[DFT (PBEsol)] titanium molybdenum carbide TiMoC in No. 109: incompressibility = 210 GPa
[r2SCAN meta-GGA] ordered MoS0.25SeTe0.75 in No. 6: harmonic mean of the directional hole effective masses = 1.088 m₀
[r2SCAN meta-GGA] Np-Fe-Al compound NpFe4Al8 in No. 139: mass density = 5.88 g/cm3, decomposition energy ΔE_d (compound minus competing phases) = -40 meV/atom, cohesive energy per atom = 4.31 eV/atom, Fermi-level density of states = 0.45 per eV per atom
[HSE06 hybrid DFT] Bi2S3 in R-3m: calculated min. direct gap = 1.34 eV, calculated energy gap including spin-orbit interaction = 0.67 eV [observed: Bi2S3 (Pnma): smallest direct gap = 1.7 eV (electrodeposited film); Bi2S3 (orthorhombic, Pnma): band gap = 1.3 eV]
[HSE06 hybrid DFT] rubidium thallium indium fluoride RbTl2InF6 in No. 148: ΔE_f = -2.4 eV/atom
[r2SCAN meta-GGA] KLi4Br5 in Cc: net magnetic moment μ = 0.0 μB/atom
[r²SCAN+rVV10] TaMoTe4 in Pmn21: ΔE_f = -0.4 eV/atom
[DD-RSH-CAM with spin-orbit coupling] cesium silver sulfide CsAg3S2 in No. 12: calculated E_gap = 1.7 eV
[r2SCAN meta-GGA] lutetium copper sulfide LuCu3S4 in No. 160: calculated E_gap = 0.0 eV
[r2SCAN meta-GGA] barium sodium phosphide BaNaP6 in No. 8, point defect Ta_Na, substituted fraction x = 1/4 (remark: doubtful: it includes the strain energy of another functional's geometry): substitution energy = 1.4 eV
[r²SCAN+D3(BJ)] GaAl2P3 in I-4m2: harmonic mean of the directional hole effective masses = 0.319 m₀
[r²SCAN with independent particles and HSE06's gap, where absorption reaches 1 per μm] LuAlF6 in R-3, gap: HSE06, wavelength: 589, thickness: 500 (remark: by direct transitions alone, 0.12 eV above the indirect gap): photon energy at which the absorption coefficient reaches 1 μm⁻¹ = 9.89 eV
[r²SCAN+U] copper vanadium fluoride CuVF7 in No. 2: maximum local magnetic moment = 0.73 μB, saturation magnetic polarisation J_s = 0.00 T, FM stabilisation energy against the most favourable competing order = -75 meV per magnetic atom
[HSE06 hybrid DFT] cadmium hafnium oxide Cd3Hf2O7 in No. 36: ΔE_f = -2.3 eV/atom
[DFT (PBEsol)] B1 cadmium oxide (remark: without LO-TO splitting): highest-frequency Γ mode without LO–TO splitting = 259 cm⁻¹ [observed: highest zone-centre phonon = 262 cm⁻¹ (rocksalt, infrared measurements)]
[r²SCAN+rVV10] Ge2HBr·2H2O in No. 8: net magnetic moment μ = 0.0 μB/atom